Computed values

r2SCAN meta-GGA predicts that RaBa3Ta2O9 [P-3m1] has a volume per atom of 17.4 A^3/atom.
GFN1-xTB (tight binding) predicts that wurtzite InAs [P6₃mc] has a volume per atom of 28.1 A^3/atom. When InAs (F-43m) is measured, the volume is 27.79 Å³/atom (diffraction).
DFT (PBEsol) predicts that HfTiO₂S₂ [Cmmm] (P = 16 GPa) has a volume per atom of 13.8 A^3/atom.
HSE06 hybrid DFT gives LiNbO3-type MgSnO₃ a volume per atom of 11.1 A^3/atom.
DFT (PBEsol) gives Li₂Cd₂Zn [R3̄m] a volume per atom of 16.7 A^3/atom.
r2SCAN meta-GGA gives NaLiThN2 [P3m1] a volume per atom of 15.0 A^3/atom.
r2SCAN+U predicts that NaScV₃O₅ [Pmc2₁] has a volume per atom of 10.8 A^3/atom.
r2SCAN+rVV10 gives antifluorite K₂Te a volume per atom of 44.6 A^3/atom. In the lab, it shows a volume of 45.15 Å³/atom (diffraction).